| Crystal | Space group | Case | Theory | Remark | Result | measured |
|---|---|---|---|---|---|---|
| CaMg9Ag3 | C2/m | - | r2SCAN | - | colour CIELAB (L*) 90; colour CIELAB (a*) 1; colour CIELAB (b*) 2; colour CIELAB (C*) 2 | - |
| Rb4ScU3S8 | R-3m | - | r2SCAN+rVV10 | - | net moment 0.0 μB/atom | - |
| Sr2Cu2ZnO2Se2 | I4/mmm | - | r2SCAN | - | electron Frohlich coupling 0.838; electron polaron binding 28 meV; electron polaron mass 0.21 m_e; hole Frohlich coupling 2.35; hole polaron binding 79 meV | - |
| Na5GeAs3 | P21/c | - | r2SCAN shifted to the HSE06 gap | - | computed onset above band gap 0.08 eV; onset of direct absorption at 10 per μm 1.83 eV; direct absorption at 589 nm 20 per μm; efficiency of an ideal solar cell 0.5 μm thick by direct absorption 30.9 % | - |
| Sc5Co4Ni | P4/mmm | - | r2SCAN+rVV10 | - | net moment 0.1 μB/atom | - |
| BaCaHgCl6 | P-31c | - | r2SCAN+rVV10 | - | energy above hull 65 meV/atom; cohesive energy 3.61 eV/atom; density 3.58 g/cm³; formation energy with spin-orbit coupling -2.158 eV/atom | - |
| Tl2Hg3Te4 | C2/c | after r2SCAN+rVV10 structural relaxation | G0W0 from r2SCAN, plus r2SCAN's shift by spin-orbit coupling | - | computed least direct gap 1.28 eV | optical gap 0.9 eV (at an unstated temperature) |
| MgCoF5 | P2_1/c | - | r2SCAN+U | - | distance to the next valence band of its spin 0.00 eV | - |
| Mg3WO6 | R-3 | - | r2SCAN | - | energy of formation -2.7 eV/atom | - |
| Rb4LiAg3F12 | Im-3m | - | HSE06 | - | sizes of the largest moments within atomic spheres (Ag) 0.89 μB; sizes of the largest moments within atomic spheres (F) 0.15 μB | - |
| Sc2MgSn | P4/mmm | - | r2SCAN | - | energy of formation -0.5 eV/atom | - |
| CdAlI4 | P-1 | - | r2SCAN+rVV10 | - | electrons per atom (filled shells, Cd 4d) 10; band centre from the valence band top (filled shells, Cd 4d) -7.56 eV; electrons per atom (filled shells, Al 3p) 1.8; electrons per atom (filled shells, I 5p) 5.3; band centre from the valence band top (filled shells, I 5p) -1.78 eV | - |
| WFe4Ge | Imma | - | r2SCAN | - | field gradient Vzz (W) 5.66 ×10²¹ V/m²; field gradient's asymmetry (W) 0.27; field gradient Vzz (Ge) -3.27 ×10²¹ V/m²; field gradient's asymmetry (Ge) 0.02; quadrupole coupling size (Ge) 15.5 MHz; highest NQR line (Ge) 2.59 MHz | - |
| film of Sr3SiO5 (101) on cubic BN (110) | - | - | r2SCAN+rVV10 | - | work of separation 1.53 J/m²; shortest distance across 1.42 Å; interface dipole -2.28 eV | - |
| IrSbXeF12 | Cc | - | HSE06 | - | computed band gap 2.3 eV | - |
| K3ScNb2O8 | P-3m1 | - | r2SCAN | - | computed band gap 4.4 eV | - |
| Zr2Mn3Si | P63/mmc | - | r2SCAN | the magnetic order is undecided | largest atomic moment 3.25 μB; magnetisation 0.00 T; size of the spin polarisation at Fermi level 0.00 %; lead of parallel spins over the best other order -46.2 meV per magnetic atom | - |
| CaMg5As4 | P-3m1 | -1.5% biaxial strain in the (10-10) plane | PBEsol | - | lowest optical phonon at the zone centre (negative if imaginary) 66.52 cm⁻¹ | - |
| LaNiF5 | C2/c | - | r2SCAN+U | - | field gradient Vzz (La) -7.28 ×10²¹ V/m²; field gradient's asymmetry (La) 0.30; quadrupole coupling size (La) 36.3 MHz; highest NQR line (La) 7.70 MHz; field gradient Vzz (Ni) -4.63 ×10²¹ V/m²; field gradient's asymmetry (Ni) 0.19 | - |
| Mg2Ta2Mo3N8(1 1 2) surface | Cmcm | - | r2SCAN | - | surface energy 2.3 J/m2 | - |
| NaLiSe | Pnma | - | r2SCAN | - | distance to the next valence band 0.00 eV | - |
| NiScF6 | R-3 | - | r2SCAN+U | - | energy of formation -3.0 eV/atom | - |
| K2NiF4-type Rb2ZnF4 | - | - | r2SCAN | - | lowest optical phonon at the zone centre (negative if imaginary) 78.61 cm⁻¹; mean electronic relative permittivity 2.203; long-wavelength refractive index (mean over directions) 1.484; birefringence (extraordinary less ordinary index) -0.009 | - |
| arcanite (K2SO4) | - | - | r2SCAN | - | electrons per atom (filled shells, K 3p) 6.0; band centre from the valence band top (filled shells, K 3p) -11.21 eV; electrons per atom (filled shells, S 3p) 1.2; band centre from the valence band top (filled shells, S 3p) -5.69 eV; electrons per atom (filled shells, O 2p) 5.0; band centre from the valence band top (filled shells, O 2p) -2.43 eV | - |
| Cu2ZnSiTe2Se2 | C2 | - | HSE06 | - | computed band gap 1.4 eV | - |
| monoclinic WO2 | - | - | PBE0 | - | energy of formation -1.9 eV/atom | formation enthalpy -570 kJ/mol (298 K) |
| Be2TeSe | I-42d | As incorporated on the Se sublattice (As(Se)) | r2SCAN with HSE06 band edges | - | zero phonon line (electron capture at charge 0) 2.23 eV; relaxation energy (electron capture at charge 0) 0.19 eV; mean phonon energy (electron capture at charge 0) 57 meV; lower bound on the Huang Rhys factor (electron capture at charge 0) 3.4; classical barrier to nonradiative capture (electron capture at charge 0) 5.39 eV; emission peak if radiative (electron capture at charge 0) 2.03 eV | - |
| Ni8Zn2In | C2/m | - | r2SCAN | - | field gradient Vzz (Zn) -1.26 ×10²¹ V/m²; field gradient's asymmetry (Zn) 0.47; quadrupole coupling size (Zn) 3.70 MHz; highest NQR line (Zn) 1.07 MHz; field gradient Vzz (In) 1.67 ×10²¹ V/m²; field gradient's asymmetry (In) 0.55 | - |
| RbFeBP2O8(OH) | P2_1/c | - | r2SCAN+U | - | shear modulus 28.1 GPa; Young's modulus 69.0 GPa; Poisson ratio 0.23; density 3.19 g/cm³; hydrostatic bulk modulus 32.5 GPa; universal anisotropy index 2.8 | - |
| LuIn2BiTe4 | P2/m | - | r2SCAN | - | mean distance from the Lu site to its 6 nearest neighbours 3.067 Å | - |
| Al2GaSe3 | C2/m | - | HSE06+D3 | - | volume 26 Å³/atom | - |
| Pd2AuZn3 | P4/mmm | P = 10 GPa | HSE06 | - | lowest optical phonon at the zone centre (negative if imaginary) 71.67 cm⁻¹ | - |